Simulation summary

Compound & Symmetry & Case & experiment & Theory & Remark & Result \\
\hline
B4N2PAs & #156 & P = 3 GPa & - & HISS & without LO-TO splitting & highest zone-center phonon 1117 cm-1 \\
Cs2SiTe3 & #12 & - & - & r2SCAN+rVV10 & - & calculated least direct gap 1.45 eV \\
CaGeF6 & #225 & - & - & DFT-PBEsol & - & electron effective mass 0.70 m_e \\
Rb2NaLaCl6 & P21/c & - & - & r2SCAN+rVV10 & - & energy above hull 43 meV/atom; cohesive energy 3.98 eV/atom; density 2.95 g/cm³ \\
AgMgVO4 & Pnma & (101) surface, ending in O (out of Ag2VO) over 2 O, Ag2V (out of Ag2VO) and V, from the bulk band edges & - & DFT-HSE06 & - & surface electron affinity 4.3 eV \\
InGaAs2(100) [zincblende (110)] on AgGaSe2(101) & - & - & - & r2SCAN+rVV10 with HSE06 band edges & - & valence offset (film less substrate) 0.55 eV; conduction offset (film less substrate) -0.28 eV \\
PbBi2HfO6 (lead bismuth hafnium oxide) & #146 & - & - & DFT-HSE06 & - & calculated band gap 3.4 eV \\
TiS2 (titanium sulfide) & #166 & substitutional fluorine on the sulfur site & - & a hydrogen-like model (on r2SCAN+rVV10's band mass) & a hydrogen-like estimate & defect's donor level by HSE06, below the conduction-band bottom 0.00 eV; defect's deepest level by HSE06, from the nearer band edge 0.00 eV \\
KLiZnSe2 & I-4m2 & - & - & DFT-r2SCAN & - & hole mass (in the ab plane) 1.5 m_e; hole mass (along c) 0.80 m_e \\
CH3NH3F & R3m & - & - & r2SCAN+rVV10 & - & hole mass (in the ab plane) 4.5 m_e; hole mass (along c) 3.9 m_e \\
PbLa3VO8 (lead lanthanum vanadium oxide) & #63 & at a temperature of 300 K & - & DFT-r2SCAN & - & median free path (heat carriers) 13 nm; median speed (heat carriers) 2.1 km/s; median lifetime (heat carriers) 6.4 ps \\
YRhBi & Pnma & - & - & DFT-r2SCAN & - & field gradient Vzz (Y) -2.17 ×10²¹ V/m²; field gradient's asymmetry (Y) 0.34; field gradient Vzz (Rh) 3.42 ×10²¹ V/m²; field gradient's asymmetry (Rh) 0.57; field gradient Vzz (Bi) 20.5 ×10²¹ V/m²; field gradient's asymmetry (Bi) 0.16 \\
Y2ScAlO6 (yttrium scandium aluminum oxide) & #148 & - & - & DFT (LDA) & - & electron effective mass 0.85 m_e \\
Sc-Mg-Ir-Ga compound ScMgIr4Ga2 & #123 & - & - & DFT-r2SCAN & - & electrons per atom (filled shells, Sc 3d) 1.9; band centre from the Fermi level (filled shells, Sc 3d) -3.01 eV; electrons per atom (filled shells, Ir 5d) 8.2; band centre from the Fermi level (filled shells, Ir 5d) -2.76 eV; electrons per atom (filled shells, Ga 4s) 1.2; band centre from the Fermi level (filled shells, Ga 4s) -7.70 eV \\
Ba-Ga-Al compound BaGaAl & #129 & - & - & DFT-r2SCAN & - & interband ε2 (0.5 eV) 15; interband ε2 (0.75 eV) 14; interband ε2 (1 eV) 19; interband ε2 (1.25 eV) 22; interband ε2 (1.5 eV) 25; interband ε2 (2 eV) 26 \\
hexagonal GaN & - & complex formed by substitutional sulfur on the nitrogen site and hydrogen in an interstitial position & - & DFT-HSE06 & shallow levels aren't counted & highest stable charge 2 e; lowest stable charge 0 e \\
Be3GePN5 & #1 & temperature: 300 & - & DFT-r2SCAN & - & lattice thermal conductivity along c at 300 K by the Boltzmann equation in r2SCAN 69.18 W/(m K) \\
Mg2K2SeS2 & #12 & - & - & r2SCAN+rVV10 & - & energy above hull 42 meV/atom; cohesive energy 3.56 eV/atom; density 2.39 g/cm³ \\
CuPb2Li2B4O10 & #15 & - & - & r2SCAN+U & - & field gradient Vzz (Li) 0.197 ×10²¹ V/m²; field gradient's asymmetry (Li) 0.77; quadrupole coupling size (Li) 0.191 MHz; highest NQR line (Li) 0.104 MHz; field gradient Vzz (Pb) -41.1 ×10²¹ V/m²; field gradient's asymmetry (Pb) 0.54 \\
Ge1.889Si1.111N4 & #176 & statistically disordered mixed crystal & - & DFT-HSE06 & - & calculated band gap 4.5 eV \\
Au2K4SbP & #38 & - & - & DFT-HSE06 & - & calculated least direct gap 1.56 eV; calculated band gap with spin-orbit coupling 1.41 eV; calculated least direct gap with spin-orbit coupling 1.47 eV \\
BaCaGa2Si2 (barium calcium gallium silicide) & #194 & - & - & DFT-r2SCAN & metallic, and in good metals electrons carry most of the heat & bulk over shear modulus 1.27; longitudinal sound speed 5.18 km/s; transverse sound speed 3.21 km/s; mean sound speed 3.54 km/s; Debye temperature 365 K; minimum lattice thermal conductivity 0.77 W/(m K) \\
Au2BaGeSe4 & #23 & - & - & DD-r2SCANH with spin-orbit coupling & - & excess of the least direct gap over the band gap by DD-r2SCANH 0.00 eV \\
Mg-Pd-Ni-In compound MgPdNiIn & #216 & - & - & WC & - & density of states within about 0.4 eV of the Fermi level 0.505 states/eV per atom \\
Ba5P3 (barium phosphide) & #193 & - & - & r2SCAN+rVV10 & - & mean Bader charge (Ba) 1.19 e; mean Bader charge (P) -1.89 e \\
PtTeSe4 & #12 & substitutional fluorine on the selenium site, 4i site at (0.13, 0, 0.35), under the growth conditions most favorable for the defect & - & r2SCAN+rVV10 with HSE06 band edges & - & formation energy with Fermi level at valence band top (charge +1) 0.93 eV; formation energy with Fermi level at valence band top (charge -1) 1.16 eV \\
Y-Ni-Sn compound YNi3Sn2 & #189 & - & - & DFT-r2SCAN & - & bulk modulus 117 GPa \\
Rb6O5PCl & #216 & - & - & DFT-r2SCAN & - & nearest neighbours (P–O) 1.55 Å; nearest neighbours (Rb–O) 2.65 Å; nearest neighbours (Rb–Cl) 3.87 Å \\
C4H6Cl2N2OV & #2 & - & volume = 13.76 Å³/atom (120 K, diffraction) & r2SCAN+rVV10 & - & volume 13 Å³/atom \\
YAlO3(010) with a V(110) overlayer & - & - & - & r2SCAN+rVV10 with HSE06 band edges & - & electron barrier 2.67 eV \\
Gd8Nb7O28(PO4) & C2 & - & - & DFT-r2SCAN & - & formation energy -3.4 eV/atom \\
La6NiGe2 (lanthanum nickel germanide) & #189 & - & - & DFT-r2SCAN & - & bulk modulus 52 GPa \\